Computed values

[r2SCAN+rVV10] Cu₃Sb₂ in P3̄, No. 147: V/N = 18.6 Å3/atom
[r2SCAN+rVV10] Cd₂Cl₁₂Zn₅ in P1, No. 1: V/N = 24.6 Å3/atom
[SCAN] Ag₂O₇Rh₂ in Fd3̄m, No. 227: V/N = 11.3 Å3/atom
[DFT-HSE06] CuHfPdSi₂ in I4̄m2, No. 119: V/N = 14.9 Å3/atom
[SCAN+rVV10] BiS₆Sb₃ in Cm, No. 8: V/N = 25.6 Å3/atom
[LAK] CSeTiZr in P6̄m2, No. 187: V/N = 15.4 Å3/atom
[DFT-r2SCAN] lithium dihydrogen phosphite in Pna2₁, No. 33: V/N = 10.2 Å3/atom
[DFT-HSE06] tetragonal potassium azide in I4/mcm, No. 140: V/N = 17.0 Å3/atom; vs experimental value: volume = 16.62 Å³/atom (diffraction)
[DFT-r2SCAN] Cs6OCl4 in R-3c: V/N = 39.1 Å3/atom; vs experimental value: volume = 38.18 Å³/atom (diffraction)
[r2SCAN+rVV10] Br₃InMg in Pnma, No. 62: V/N = 28.1 Å3/atom; vs experimental value: volume = 28.69 Å³/atom (diffraction)
[optB88-vdW] InPtTiZn in F4̄3m, No. 216: V/N = 16.9 Å3/atom
[r2SCAN+rVV10] PuTe₂Y in R3̄m, No. 166: V/N = 30.1 Å3/atom
[DFT-r2SCAN] Sr2CuZn in R3m: V/N = 32.8 Å3/atom
[DFT-r2SCAN] Nb8Si in P4/mmm: V/N = 17.6 Å3/atom
[PBEsol+D3(BJ)] Mg2CdZnO4 in R3m: V/N = 10.2 Å3/atom
[PET-OMAD-S (machine-learned potential)] zinc-blende scandium(III) nitride: V/N = 14.2 Å3/atom; vs experimental value: ScN (Fm-3m): volume = 11.46 Å³/atom (diffraction)
[PET-MAD-S 1.6 (machine-learned potential)] HfPd₂ in Fmmm, No. 69: V/N = 16.8 Å3/atom
[DFT-r2SCAN] Al₂GaN₃ in Imm2, No. 44, at 5 gigapascals: V/N = 10.5 Å3/atom
[PET-OMat-S (machine-learned potential)] GaAlB2As3P in Pm: V/N = 18.0 Å3/atom
[DFT-r2SCAN] Au₁₂Cu₆Li in R3̄, No. 148: V/N = 15.5 Å3/atom
[DFT-r2SCAN] O₅OsSr₂ in Pnma, No. 62: V/N = 13.5 Å3/atom
[r2SCAN+rVV10] Be₂Ta in Fd3̄m, No. 227: V/N = 11.4 Å3/atom
[r2SCAN+rVV10+SOC] ordered AlTe₀.₂₅Se₀.₂₅S₀.₅ in R3m, No. 160, at 1 gigapascals: V/N = 24.1 Å3/atom
[DFT-r2SCAN] AuMgZnZr in F4̄3m, No. 216: V/N = 18.1 Å3/atom
[DFT-r2SCAN] BGe₂Ru₂Sr in P4/mmm, No. 123: V/N = 16.5 Å3/atom
[DFT-r2SCAN] CoRhTa₄ in P4/mcc, No. 124: V/N = 16.1 Å3/atom
[DFT-r2SCAN] AlTi36N40 in P4: V/N = 9.7 Å3/atom
[DFT-r2SCAN] B₃CrFe in Cmcm, No. 63: V/N = 7.8 Å3/atom
[optB88-vdW] PtTa₅ in C2/m, No. 12, (100) in-plane biaxial strain of +1.5%: V/N = 17.9 Å3/atom
[DFT-r2SCAN] Ba2CrTaS6 in R-3m: V/N = 23.1 Å3/atom
[r2SCAN+U] HgO₁₀V₄ in C2/m, No. 12: V/N = 13.0 Å3/atom
[r2SCAN+U] NaFeAmWO6 in P21: V/N = 12.0 Å3/atom